Calculations on cubic IrNbTaTi [F-43m] with PBEsol yield a min. optical phonon freq. at Γ (imag. as negative) of 157.5 cm^-1.
With r²SCAN+rVV10, we obtain for 2H-MoTe2 [P63/mmc] a min. optical phonon freq. at Γ (imag. as negative) of 23.74 cm^-1, a Tr(κL)/3 at 300 K of 18.81 W/(m K), an in-plane (⊥ c) lattice thermal conductivity at 300 K of 27.00 W/(m K) and a mean phonon thermal conductivity κph at 300 K, excluding phonon-isotope scattering of 20.16 W/(m K). In the lab, it shows a thermal conductivity of 19 W/(m K) (single crystal, in the basal plane, 300 K, beam-offset TDTR).